| compound | space group | system | method | remark | result | measured |
|---|---|---|---|---|---|---|
| La2MgZrO6 | P21/m, no. 11 | - | r2SCAN | - | net moment 0.00 μB per atom | - |
| iron(II) oxide (FeO) | I41/acd, no. 142 | - | r2SCAN+U | - | largest atomic moment 3.38 μB; magnetisation 0.00 T; lead of parallel spins over the best other order -74 meV per magnetic atom | FeO (Fm-3m): ordered moment = 4.03 μB (for Fe, for the composition Fe₀.₉₉O, at 8 K, by neutron diffraction, on a powder) |
| NaMgH2 | P4/mmm, no. 123 | - | r2SCAN | - | net moment 0.08 μB per atom | - |
| Fe3Mn6GeSi2 | P-3m1 | -2.25% biaxial strain in the (0001) plane | WC | - | theoretical band gap 0.00 eV | - |
| alpha-calcium fluoride | - | (001) in-plane biaxial strain of -1.5% | TPSS | - | hole mass (harmonic mean over directions) 1.898 m_e | - |
| bismuth oxyselenide (Bi2O2Se) | I4/mmm, no. 139 | - | r2SCAN | without LO-TO splitting | top optical phonon 433 cm⁻¹ | - |
| wurtzite beryllium oxide | P63mc, no. 186 | at 10 gigapascals | SCAN | - | theoretical smallest direct gap 9.060 eV | BeO (wurtzite, P63mc) at ambient pressure: band gap = 10.6 eV |
| awaruite (FeNi3) | - | - | r2SCAN | - | net moment 1.33 μB per atom | saturation moment per atom = 1.183 μB (magnetic induction) |
| NiCuZn | Imm2, no. 44 | - | PBEsol | - | energy of formation -0.13 eV per atom | - |
| Cu3Al | Pm-3n | on the lattice of Mo3Al | AM05 | doubtful | density of states within about 0.2 eV of the Fermi level 0.294 states/eV per atom | - |
| Ac3AlS6 | Cmc21, no. 36 | - | r2SCAN | - | volume 28.6 Å³ per atom | - |
| CaGe4Sb3Te2 | R-3m, no. 166 | - | r2SCAN | - | theoretical band gap 0.00 eV | - |
| Sc2InAlN4 | R3m, no. 160 | - | TPSS | - | mean electron mass 0.44 electron masses | - |
| MgAs2 | I4122 | - | r2SCAN+rVV10 | - | density 4.04 g/cm³; energy above competing phases 48 meV/atom; cohesive energy 3.06 eV/atom | - |
| Sc3Ti2N5 | I4/mmm | - | r2SCAN | - | density 4.73 g/cm³; energy above competing phases 22 meV/atom; cohesive energy 6.61 eV/atom; states at Fermi level 0.19 per eV per atom | - |
| orthorhombic TaNi3 | - | -2.4% uniaxial strain parallel to [001] | PBE | - | density of states within about 0.2 eV of the Fermi level 0.616 states/eV per atom | - |
| Fe8Ru3Ir5 | Pm-3m, no. 221 | - | r2SCAN | - | density 13.38 g/cm³; energy above competing phases 31 meV/atom; cohesive energy 5.86 eV/atom; states at Fermi level 0.26 per eV per atom | - |
| RbYbLuF6 | I4mm | - | HSE06 | - | theoretical band gap 0.82 eV | - |
| Ni2GeSi | P21/m | - | r2SCAN | - | density 7.19 g/cm³; energy above competing phases 33 meV/atom; cohesive energy 4.83 eV/atom; states at Fermi level 0.27 per eV per atom | - |
| LuNiC2 | P4/nmm | - | r2SCAN | - | shear modulus 102 GPa; Young's modulus 261 GPa | - |
| thorium dioxide (ThO2) | Pnma, no. 62 | - | r2SCAN, of the electrons alone, at long wavelengths | - | refractive index 2.237; birefringence 0.037 | ThO2 (Fm-3m): refractive index = 2.2 (visible spectrum) |
| tellurium dioxide (TeO2) | P21/c, no. 14 | - | HSE06 | - | theoretical least direct gap 4.72 eV | TeO2 (alpha-TeO2 (paratellurite), P41212): smallest direct gap = 3.79 eV (powder, diffuse reflectance spectroscopy) |
| NaZnP | P63/mmc, no. 194 | - | r2SCAN+rVV10 | - | density 3.38 g/cm³; energy above competing phases -104 meV/atom; cohesive energy 2.66 eV/atom | - |
| SrGa2SiS6 | P1 | - | r2SCAN, of the electrons alone, at long wavelengths | - | birefringence 0.090; refractive index 2.281 | - |